Within PBEsol, monoclinic AgCNS in C2/c, No. 15 (-0.5% biaxial strain in the (100) plane) is found to have a volume per atom of 17.3 A^3/atom. In experiments on unstrained AgCNS (C2/c), the volume is 18.00 Å³/atom (293 K, diffraction).

Within MACE-MPA-0 (machine-learned potential), cubic Li$_{2}$TiTeO$_{6}$ in Fm-3m, No. 225 is found to have a volume per atom of 11.5 A^3/atom.

tetragonal Y$_{4}$Cu$_{3}$Bi$_{8}$ in P-4m2, No. 115 was studied in r2SCAN+rVV10, where its volume per atom equals 25.6 A^3/atom.

Within r2SCAN+rVV10, PtIrBr7 in P-1 is found to have a volume per atom of 27.0 A^3/atom.

Mg2NiP2 in P3 was studied in r2SCAN+rVV10, where its volume per atom equals 17.5 A^3/atom.

rhombohedral TiNb$_{2}$Ir$_{4}$Al in R-3m, No. 166 was studied in MS-PBEl, where its volume per atom equals 15.3 A^3/atom.

Within PET-OMat-S (machine-learned potential), tetragonal Fe$_{8}$Ga in I4/mmm, No. 139 is found to have a volume per atom of 11.7 A^3/atom.

Within r2SCAN, rhombohedral Pb$_{3}$CdSnTe$_{5}$ in R3m, No. 160 (R3m order with 7% unlike pairs) is found to have a volume per atom of 32.9 A^3/atom.

triclinic CH$_{3}$F$_{2}$NOS in P-1, No. 2 (at 0.5 GPa) was studied in r2SCAN+D3(BJ), where its volume per atom equals 10.6 A^3/atom.

tetragonal Zr$_{2}$IrSi$_{2}$ in P4/mbm, No. 127 was studied in r2SCAN, where its volume per atom equals 16.6 A^3/atom.

Within r2SCAN+rVV10, orthorhombic Cs$_{3}$CrSe$_{4}$ in Aem2, No. 39 is found to have a volume per atom of 37.4 A^3/atom.

Within PBE+D3, cubanite (CuFe2S3) in Pnma (remark: D3 may have made this false) is found to have a volume per atom of 17.1 A^3/atom. Experiment gives CuFe2S3 (Pnma) a volume of 18.65 Å³/atom (diffraction).

hexagonal CaLaPt$_{2}$Ni$_{6}$B$_{2}$ in P6/mmm, No. 191 (-2% biaxial strain in the (0001) plane) was studied in r2SCAN, where its volume per atom equals 13.1 A^3/atom.

orthorhombic Hf$_{6}$CoRh$_{5}$ in Cmmm, No. 65 was studied in r2SCAN, where its volume per atom equals 17.1 A^3/atom.

Within LDA, cubic vacancy-ordered double perovskite Rb$_{2}$TeI$_{6}$ is found to have a volume per atom of 39.7 A^3/atom.

orthorhombic WCo$_{7}$Rh in Imm2, No. 44 was studied in PBEsol, where its volume per atom equals 11.2 A^3/atom.

monoclinic TiPtTe$_{4}$ in P2/m, No. 10 (at 2 GPa) was studied in rev-vdW-DF2, where its volume per atom equals 25.5 A^3/atom.

Cd2WNbN4 in P-6m2 (at 2.5 GPa) was studied in PET-OMat-S (machine-learned potential), where its volume per atom equals 11.7 A^3/atom.

Within LDA, CaMg3La2Pt4 in C222 is found to have a volume per atom of 21.0 A^3/atom.

orthorhombic Cr$_{5}$FeRh$_{6}$ in Immm, No. 71 was studied in r2SCAN, where its volume per atom equals 13.5 A^3/atom.

rocksalt LaS in Fm-3m, No. 225 was studied in r2SCAN+SOC, where its volume per atom equals 25.5 A^3/atom. In experiments on it, the volume is 24.24 Å³/atom (diffraction).

monoclinic Sr$_{2}$Ru$_{3}$B$_{5}$ in C2, No. 5 was studied in r2SCAN, where its volume per atom equals 14.5 A^3/atom.

tetragonal YMg in P4/nmm, No. 129 was studied in r2SCAN, where its volume per atom equals 28.1 A^3/atom. In experiments on YMg (Pm-3m), the volume is 27.37 Å³/atom (diffraction).

trigonal MgZn$_{2}$N$_{2}$ in P-3m1, No. 164 (+2% biaxial strain in the (0001) plane) was studied in PBEsol, where its volume per atom equals 11.0 A^3/atom.